In the lab, GeS2 (amorphous) shows a shear modulus of 8.9 GPa, a Young's modulus of 20 GPa and a bulk modulus of 13.5 GPa. In the lab, GeS2 (orthorhombic, Fdd2) shows a density of 2.94 g/cm³ (287 K).
Q: What does r²SCAN+rVV10 give for delta-GeS2 (space group I41/acd)?
A: The shear modulus is 12.8 GPa, the Young's modulus is 31.0 GPa, the Poisson ratio is 0.21, the density is 3.16 g/cm³, the hydrostatic bulk modulus is 16.3 GPa and the universal anisotropy index is 3.1.

Task: estimate the DFT-PBEsol result for Y2ZnIn (space group No. 225) (under biaxial strain of +1.5% in the (110) plane).
Answer: lowest optical phonon at the zone centre (negative if imaginary) 96.32 cm⁻¹

Q: What does DFT-r2SCAN give for the (10-11) facet of ScTiNi2Sn2 (space group No. 160) (terminated by Sc over Sn and, on the other side, terminated by Ni over Sn)?
A: The mean surface energy is 1.84 J/m² and the mean tensile surface stress averaged over directions is 0.6 N/m.

Task: estimate the DFT-r2SCAN result for SrPtCuSb2 (space group No. 129).
Answer: interband ε2 (3 eV) 12 and interband ε2 (5 eV) 7.4

Task: estimate the DFT-r2SCAN result for YMnCoSi2 (space group I-4m2).
Answer: reflectance (450 nm) 45 %, reflectance (550 nm) 45 %, reflectance (633 nm) 45 % and reflectance (650 nm) 45 %

Q: What does DFT-r2SCAN give for Cu2Ga2SeS3 (space group C2) (remark: signs depend on the cell's orientation)?
A: The piezoelectric stress coefficient (e34) is 0.06 C/m² and the piezoelectric stress coefficient (e36) is 0.01 C/m².

Q: What does HSE06+SOC give for Ge2As2Se5 (space group No. 164)?
A: The undoped carriers of each sign (600 K) is 1.4e+17 per cm³ and the undoped carriers of each sign (900 K) is 2.5e+18 per cm³.

Q: What does DFT-r2SCAN give for CaIr3Si2 (space group P6/mmm)?
A: The mean Bader charge (Ca) is 1.47 e, the mean Bader charge (Ir) is -1.24 e and the mean Bader charge (Si) is 1.12 e.

Task: estimate the DFT-r2SCAN result for MnAu5Cu6 (space group No. 71).
Answer: lattice constant a 3.941 Å, lattice constant b 7.282 Å, lattice constant c 12.01 Å, density 13.70 g/cm³, mean distance to the nearest neighbour 2.668 Å and shortest distance between two atoms 2.646 Å

Q: What does DFT-r2SCAN give for Sc5Mg3 (space group No. 65)?
A: The formation energy is 0.02 eV per atom.

As measured, CaBi2 (Cmcm) has a Debye temperature of 157 K (orthorhombic ZrSi2 type, single crystal, calorimetric, low-temperature specific heat in 500 Oe).
Task: estimate the r²SCAN+rVV10 result for CaBi2 (space group No. 63).
Answer: highest phonon frequency 173 cm-1, mean phonon frequency 90 cm-1, Debye temperature of the mean phonon frequency 172 K, widest phonon gap 20 cm-1, zero point energy 16.7 meV/atom and isochoric specific heat at 298 K 0.160 J/(g K)

Q: What does r²SCAN+rVV10 give for ordered Ba0.5Ca0.5Se (space group No. 166)?
A: The mean Bader basin volume (Ba) is 27.4 Å³, the mean Bader basin volume (Ca) is 14.5 Å³ and the mean Bader basin volume (Se) is 40.4 Å³.

Q: What does r²SCAN+SOC give for CoSi3P3 (space group No. 4) (remark: The undoped crystal's own electrons and holes change the coefficient by 10 μV/K or more up to 10¹⁸ per cm³ at 900 K, and the second set's often at heavier doping and lower temperature too. Those values hang on the gap, and on giving electrons and holes the same relaxation time. r2SCAN usually makes a gap too narrow)?
A: The undoped Seebeck coefficient with scattering by density of states (900 K) is -486 μV/K.

Q: What does DFT-r2SCAN give for SrPbAc2Ni2Ru2O12 (space group No. 2)?
A: The formation energy is -2.10 eV per atom.

Task: estimate the MACE-MPA-0 (machine-learned potential) result for RhAgP2O8 (space group No. 12).
Answer: formation energy -1.59 eV per atom

Q: What does DFT-HSE06 give for Ir2SnPb3 (space group Pn-3m) (+4.5% shear strain between [001] and [110])?
A: The shear stress is 1.063 GPa.

Task: estimate the r²SCAN+SOC result for electrons in α-Sr3(PO4)2 (space group R-3m).
Answer: Seebeck coefficient at 300 K (doping 1e+18 per cm³) -406 μV/K, Seebeck coefficient at 300 K (doping 1e+19 per cm³) -220 μV/K, Seebeck coefficient at 300 K (doping 1e+20 per cm³) -120 μV/K and Seebeck coefficient at 300 K (doping 1e+21 per cm³) -57 μV/K

Q: What does DFT-r2SCAN give for YSc (space group No. 164)?
A: The volume is 29.3 Å³ per atom.

Task: estimate the DFT-HSE06 result for the B_Si-Hf_Si complex in β-Si3N4 (space group No. 176) (remark: some electrons of B_Si–Hf_Si(-3) may be the host's own; some electrons of Hf_Si(-2) may be the host's own).
Answer: binding energy (positive if they attract) (B_Si(-1) + Hf_Si(-2) → B_Si–Hf_Si(-3)) -0.45 eV

Q: What does r²SCAN+rVV10 with HSE06 band edges give for MoSeS on Mo0.25W0.75Te2 (remark: this method failed a lab check: barrier for holes)?
A: The hole barrier from the lower sheet into the upper is 1.37 eV.

Task: estimate the DFT-r2SCAN result for Zr4RhGe (space group No. 97).
Answer: mean Bader basin volume (Zr) 18.5 Å³, mean Bader basin volume (Rh) 22.9 Å³ and mean Bader basin volume (Ge) 21.9 Å³

Task: estimate the r²SCAN+rVV10 result for SrSn3S4 (space group No. 6).
Answer: mean Bader basin volume (Sr) 18.4 Å³, mean Bader basin volume (Sn) 22.5 Å³ and mean Bader basin volume (S) 27.6 Å³

Task: estimate the DFT-PBEsol result for HfTiP (space group No. 189).
Answer: reflectance at 589 nm 58.91 %, refractive index at 589 nm 2.769, refractive index at 193 nm 2.131 and extinction coefficient at 193 nm 2.109

Q: What does DFT-r2SCAN give for BaPtGa6 (space group No. 123)?
A: The permittivity at 633 nm (ε1) is -5.0 and the permittivity at 633 nm (ε2) is 20.

Q: What does r²SCAN+rVV10 give for Sc3RuBr4 (space group No. 88)?
A: The theoretical band gap is 0.00 eV.

Q: What does AK13 give for PbBi2S4 (space group No. 166)?
A: The mean electron effective mass is 0.37 electron masses.

Q: What does r²SCAN+rVV10 give for TaAs(001) [I41md] on top of BP(110) [F-43m]?
A: The shortest distance across is 2.16 Å.

Task: estimate the DFT-r2SCAN result for the (111) surface of Sc2Rh3Au3 (space group Pmmm).
Answer: surface energy 1.80 J/m²

Q: What does r²SCAN+rVV10 give for the (021) facet of PbHfS3 (space group No. 63)?
A: The surface energy is 0.54 J/m².

Q: What does DFT-r2SCAN give for Cu2HgGeSe2S2 (space group Fmm2)?
A: The elastic constant (C44) is 34.6 GPa, the elastic constant (C55) is 33.9 GPa and the elastic constant (C66) is 16.3 GPa.

Experimentally, unstrained YNbO4 (monoclinic fergusonite, C2/c) has a band gap of 4.55 eV (powder, UV-vis diffuse reflectance).
Task: estimate the PBE0 result for tetragonal YNbO4 (space group I41/a) (+1.6% biaxial strain in the (001) plane).
Answer: theoretical band gap 6.18 eV

Q: What does DFT-HSE06 give for NbB3O6 (space group No. 6)?
A: The theoretical band gap is 2.15 eV.